Computed values

* LiCeP4O12 (C2/c): r²SCAN+U V/N 13 Å³/atom [experiment: volume 12.89 Å³/atom (298 K, diffraction)]
* Mg2Pb2SnS5 (R3m), -2.4% uniaxial strain along [0001]: MACE-MPA-0 (machine-learned potential) V/N 23 Å³/atom
* Mg2Sc2Pt4B (I4/mmm): PET-OMat-S (machine-learned potential) V/N 17 Å³/atom
* AuF4 (Fdd2): DFT-r2SCAN V/N 14 Å³/atom
* Sr2P (R-3m): DFT-r2SCAN V/N 42 Å³/atom
* Cd2SeTe (P3m1): DFT-PBEsol V/N 31 Å³/atom
* BaOsF6 (R-3): SevenNet-l3i5 (machine-learned potential) V/N 15 Å³/atom
* RbAuF4 (P4/mmm): MS0 V/N 19 Å³/atom [experiment: RbAuF4 (I4/mcm): volume 18.86 Å³/atom (diffraction)]
* Gd2Si2O7 (P4_12_12): DFT-r2SCAN V/N 13 Å³/atom [experiment: Gd2Si2O7 (P-1): volume 12.29 Å³/atom (diffraction)]
* Rb2Pt3S4 (Fmmm): MACE-MPA-0 (machine-learned potential) (remark: doubtful: it relaxed to a cell whose proportions differ from the given one's by over 8%) V/N 27 Å³/atom [experiment: volume 25.59 Å³/atom (diffraction)]
* BaCuMnS3 (Cmcm): DFT-r2SCAN V/N 21 Å³/atom
* GaTe (C2/m): r²SCAN+rVV10 V/N 33 Å³/atom
* AgV3O8 (P-3m1): DFT-r2SCAN V/N 14 Å³/atom
* VNiSi (P6_3/mmc): PET-OMat-S (machine-learned potential) V/N 12 Å³/atom
* CuBC4N4 (P-43m), (110) biaxial strain, ε = +2%: TM V/N 16 Å³/atom
* Mg2SeTe (R3m): DFT-r2SCAN V/N 30 Å³/atom
* LiLaIn2Cl6 (C2/m): r²SCAN+rVV10 V/N 28 Å³/atom
* Y2Cu4As5 (I4/mmm), uniaxial strain ∥ [110]: -0.8%: DFT-PBEsol V/N 17 Å³/atom
* Ba2BiAlO6 (Fm-3m): DFT-r2SCAN V/N 13 Å³/atom
* TeAsCl (P3m1): BEEF-vdW V/N 29 Å³/atom
* MnFe14Si (Cmmm), uniaxial strain ∥ [100]: +2.25%: DFT-PBEsol V/N 11 Å³/atom
* HfTaW4 (Cmmm): optB88-vdW V/N 17 Å³/atom
* Sc2Os (I4/mcm): DFT-r2SCAN V/N 20 Å³/atom
* beta-MoSi2 (P6222), -1.2% biaxial strain in the (10-10) plane: DFT-HSE06 V/N 13 Å³/atom [experiment: unstrained MoSi2 (I4/mmm): volume 13.42 Å³/atom (diffraction)]
* Ni6Cu5Sb (P2/m): DFT-r2SCAN V/N 12 Å³/atom
* Mg2CoIn (Cmcm): DFT-r2SCAN V/N 19 Å³/atom
* Hf2Nb2WC5 (R3m), R3m ordered phase, 10% dissimilar pairs: PET-OMAD-S (machine-learned potential) V/N 11 Å³/atom
* CaMg6MnO8 (P4/mmm): r²SCAN+U V/N 10 Å³/atom
* Ta5B12 (R-3m): DFT-r2SCAN V/N 9 Å³/atom
* Na2IrAgH6 (P-3m1): DFT-r2SCAN V/N 13 Å³/atom
* CaScPt2 (P4/mmm): DFT-r2SCAN V/N 19 Å³/atom
* TiTa4 (R-3m), (0001) biaxial strain, ε = -3.6%: r²SCAN+SOC V/N 17 Å³/atom